{"compound": "monoclinic HgTl2PbBr4", "space_group": "C2/m", "method": "HSE06", "calculated smallest valence-to-conduction band gap at the same k-point [eV]": 3.154}
{"compound": "zinc-blende ScP", "method": "r2SCAN+rVV10", "V/N [Å³/atom]": 25.8, "experiment": "ScP (Fm-3m): volume 18.74 Å³/atom (diffraction)"}
{"compound": "a-Hf–O (33.3 at.% Hf and 66.7 at.% O)", "system": "substitutional tin impurity at the hafnium site (Sn_Hf)", "method": "HSE06", "remark": "this method missed its lab check; a learned potential made the glass; only 3 of 6 sites gave a value", "SD of vertical charge transition level from E_VBM across defect sites (q: +1 → 0) [eV]": 0.64}
{"compound": "orthorhombic ordered Ba0.5Ca0.5Cu5", "space_group": "Pmmm", "method": "r²SCAN", "absolute value of the nuclear quadrupole coupling constant of calcium [MHz]": 2.77, "highest-frequency Ca NQR line [MHz]": 0.592}
{"compound": "face-centered cubic palladium (100) on top of NaCl-type sodium iodide (100)", "method": "r2SCAN+rVV10", "remark": "this method failed a lab check: work of separation", "work of separation per unit area [J m⁻²]": 0.936}
{"compound": "monoclinic BaLa2SnO6", "space_group": "P21/c", "method": "HSE06", "calculated smallest valence-to-conduction band gap at the same k-point [eV]": 5.383}
{"compound": "monoclinic Li2FeF5", "space_group": "C2/c", "method": "spin-polarised G0W0 from HSE06", "energy of the lowest unoccupied d state relative to the CBM (G0W0 on HSE06) [eV]": 0.00}
{"compound": "Ni5GeP", "space_group": "P4/mmm", "method": "r²SCAN", "maximum ρλ over the transport axes [×10⁻¹⁶ Ω m²]": 13.0}
{"compound": "hexagonal TmPtP", "space_group": "P-6m2", "system": "(0001) facet, outermost layer a half-occupied layer of Tm, subsurface PtP", "method": "r²SCAN", "surface formation energy [J m⁻²]": 1.71}
{"compound": "gamma-Ge3N4", "system": "interstitial nitrogen (N_i), in equilibrium with the competing phases the host would decompose into", "method": "r2SCAN with HSE06 band edges", "remark": "further charges may be stable", "formation energy at the VBM for charge state +1 [eV]": 3.75, "formation energy at the VBM for charge state 0 [eV]": 5.40, "formation energy at the VBM for charge state -2 [eV]": 11.89}
{"compound": "Ra3SrSe4", "space_group": "Cmmm", "system": "on the lattice of Ra3SrS4", "method": "r²SCAN", "lowest Γ-point phonon frequency excluding acoustic modes (imaginary reported as negative) [cm^-1]": 40.52, "mean high-frequency relative permittivity": 4.889, "polarization-averaged long-wavelength refractive index": 2.211}
{"compound": "cubic HfNiCuIn", "space_group": "F-43m", "method": "r²SCAN", "crystal density [g/cm3]": 11.15, "mean distance to the closest neighbouring atom [Å]": 2.719, "a-axis length [Å]": 6.280, "average distance from the Ni site to its 8 nearest neighbors [Å]": 2.719}